{"formula": "monoclinic MoAs2", "sg": "C2/m, No. 12", "case": "+2.25% shear, axes [001] and [010]", "xc": "r²SCAN", "lowest optical phonon frequency at Γ (imaginary shown as negative) [cm⁻¹]": 141.9}
{"formula": "tetragonal MnCr7", "sg": "I4/mmm, No. 139", "xc": "GGA-PBEsol", "remark": "doubtful", "lowest optical phonon frequency at Γ (imaginary shown as negative) [cm⁻¹]": 183.4}
{"formula": "tetragonal WCuNi2", "sg": "I-4m2, No. 119", "xc": "PET-OMat-S (machine-learned potential)", "lowest optical phonon frequency at Γ (imaginary shown as negative) [cm⁻¹]": 163.1}
{"formula": "hexagonal HfV3B8", "sg": "P6/mmm, No. 191", "xc": "PET-OMat-S (machine-learned potential)", "lowest optical phonon frequency at Γ (imaginary shown as negative) [cm⁻¹]": 123.9}
{"formula": "famatinite Cu3SbS4", "sg": "I-42m", "xc": "GGA-PBEsol", "lowest optical phonon frequency at Γ (imaginary shown as negative) [cm⁻¹]": 75.32, "κl,avg (300 K) [W/(m K)]": 7.527, "lattice thermal conductivity κ⊥ (normal to c) at room temperature [W/(m K)]": 8.000, "κL along the c axis at room temperature [W/(m K)]": 6.581, "orientation-averaged phonon thermal conductivity at room temperature for isotopically pure material [W/(m K)]": 7.605, "lab value": "thermal conductivity = 3.96 W/(m K) (polycrystal, 300 K), thermal conductivity = 2.7 W/(m K) (famatinite, 300 K)"}
{"formula": "Ga2AlAsP4", "sg": "Amm2", "xc": "r²SCAN", "lowest optical phonon frequency at Γ (imaginary shown as negative) [cm⁻¹]": 65.22}
{"formula": "monoclinic Ca4ClF7", "sg": "Pm, No. 6", "xc": "r²SCAN", "lowest optical phonon frequency at Γ (imaginary shown as negative) [cm⁻¹]": 70.93, "mean high-frequency relative permittivity": 2.295, "zero-frequency electronic refractive index (directional average)": 1.515}
{"formula": "trigonal Ga8P4As3Sb", "sg": "P3m1, No. 156", "xc": "PET-MAD-S 1.6+D3(BJ) (machine-learned potential)", "lowest optical phonon frequency at Γ (imaginary shown as negative) [cm⁻¹]": 31.00}
{"formula": "Cd3SeTe2", "sg": "I-4m2", "xc": "DFT-LDA", "lowest optical phonon frequency at Γ (imaginary shown as negative) [cm⁻¹]": 18.41}
{"formula": "Ruddlesden-Popper Ba2SnO4", "sg": "I4/mmm", "xc": "r²SCAN", "lowest optical phonon frequency at Γ (imaginary shown as negative) [cm⁻¹]": 90.73}
{"formula": "tetragonal TiAg2", "sg": "P4/nmm, No. 129", "xc": "PET-OMat-S (machine-learned potential)", "lowest optical phonon frequency at Γ (imaginary shown as negative) [cm⁻¹]": 62.65}
{"formula": "monoclinic MgSn2HgSe4", "sg": "P2/m, No. 10", "xc": "PET-OMat-S (machine-learned potential)", "lowest optical phonon frequency at Γ (imaginary shown as negative) [cm⁻¹]": 28.37}
{"formula": "InGaS2Se", "sg": "Cm", "case": "+0.75% biaxial strain in the (001) plane", "xc": "MACE-MPA-0 (machine-learned potential)", "lowest optical phonon frequency at Γ (imaginary shown as negative) [cm⁻¹]": 26.45}
{"formula": "orthorhombic perovskite YInO3", "xc": "GGA-PBEsol", "lowest optical phonon frequency at Γ (imaginary shown as negative) [cm⁻¹]": 28.80}
{"formula": "cubic Ni7Au", "sg": "Fm-3m, No. 225", "xc": "MACE-MPA-0 (machine-learned potential)", "lowest optical phonon frequency at Γ (imaginary shown as negative) [cm⁻¹]": 93.84}
{"formula": "cubic WMo2Cr", "sg": "F-43m, No. 216", "case": "(001) in-plane biaxial strain of -2.25%, no out-of-plane cell relaxation", "xc": "DFT-LDA", "lowest optical phonon frequency at Γ (imaginary shown as negative) [cm⁻¹]": 194.6}
{"formula": "orthorhombic Ca2PdO4", "sg": "Cmmm, No. 65", "xc": "WC", "lowest optical phonon frequency at Γ (imaginary shown as negative) [cm⁻¹]": 128.0}
{"formula": "BaInBi", "sg": "P3m1", "xc": "PET-MAD-S 1.6 (machine-learned potential)", "lowest optical phonon frequency at Γ (imaginary shown as negative) [cm⁻¹]": 76.54}
{"formula": "cubic antiperovskite Sr3GeO", "sg": "Pm-3m", "xc": "SevenNet-l3i5 (machine-learned potential)", "lowest optical phonon frequency at Γ (imaginary shown as negative) [cm⁻¹]": 50.16}
{"formula": "tetragonal Sr2Ca2Ru4SiGe3", "sg": "I4mm, No. 107", "case": "(001) biaxial strain, ε = +2.4%", "xc": "r²SCAN", "lowest optical phonon frequency at Γ (imaginary shown as negative) [cm⁻¹]": 95.60}
{"formula": "orthorhombic InGa2N2As", "sg": "Imm2, No. 44", "case": "(001) in-plane biaxial strain of +1.5%, no out-of-plane cell relaxation", "xc": "GGA-PBEsol", "lowest optical phonon frequency at Γ (imaginary shown as negative) [cm⁻¹]": 66.55}
{"formula": "hexagonal FrLuTe2", "sg": "P63/mmc, No. 194", "xc": "GGA-PBEsol", "lowest optical phonon frequency at Γ (imaginary shown as negative) [cm⁻¹]": 25.68, "mean high-frequency relative permittivity": 7.315, "zero-frequency electronic refractive index (directional average)": 2.705, "double refraction (ne − no)": -0.205}
{"formula": "trigonal SnHgS2", "sg": "P3m1, No. 156", "case": "+1.5% axial strain in the [11-20] direction", "xc": "GGA-PBEsol", "remark": "doubtful: it relaxed to a cell whose proportions differ from the given one's by over 8%", "lowest optical phonon frequency at Γ (imaginary shown as negative) [cm⁻¹]": 19.05}
{"formula": "trigonal YCuS2", "sg": "P3m1, No. 156", "case": "with the lattice vectors of YCuSe2", "xc": "GGA-PBEsol", "lowest optical phonon frequency at Γ (imaginary shown as negative) [cm⁻¹]": 42.69}
{"formula": "Cs2K2OBr2", "sg": "I4/mmm", "xc": "GGA-PBEsol", "lowest optical phonon frequency at Γ (imaginary shown as negative) [cm⁻¹]": 34.55, "mean high-frequency relative permittivity": 2.959, "zero-frequency electronic refractive index (directional average)": 1.720}
{"formula": "Sc2CF2 MXene", "case": "with the lattice vectors of In2CF2", "xc": "r²SCAN", "lowest optical phonon frequency at Γ (imaginary shown as negative) [cm⁻¹]": 160.4}
{"formula": "χ-WCo3", "case": "(0001) in-plane biaxial strain of -3%, no out-of-plane cell relaxation", "xc": "GGA-PBEsol", "lowest optical phonon frequency at Γ (imaginary shown as negative) [cm⁻¹]": 122.3}
{"formula": "trigonal InGa2AsSb2", "sg": "P3m1, No. 156", "case": "(10-10) biaxial strain, ε = -3%", "xc": "MACE-MPA-0 (machine-learned potential)", "lowest optical phonon frequency at Γ (imaginary shown as negative) [cm⁻¹]": 33.29}
{"formula": "trigonal Zn2SnS2Se", "sg": "P3m1, No. 156", "xc": "GGA-PBEsol", "lowest optical phonon frequency at Γ (imaginary shown as negative) [cm⁻¹]": 14.76}
{"formula": "PtI2Br2", "sg": "P2/m", "xc": "HSE06+D3(BJ)", "lowest optical phonon frequency at Γ (imaginary shown as negative) [cm⁻¹]": 35.72}
{"formula": "hexagonal HfAgZn", "sg": "P-62m, No. 189", "xc": "MACE-MPA-0 (machine-learned potential)", "lowest optical phonon frequency at Γ (imaginary shown as negative) [cm⁻¹]": 44.42}
{"formula": "trigonal Cd5ZnS4Te2", "sg": "P3m1, No. 156", "xc": "GGA-PBEsol", "lowest optical phonon frequency at Γ (imaginary shown as negative) [cm⁻¹]": 19.15}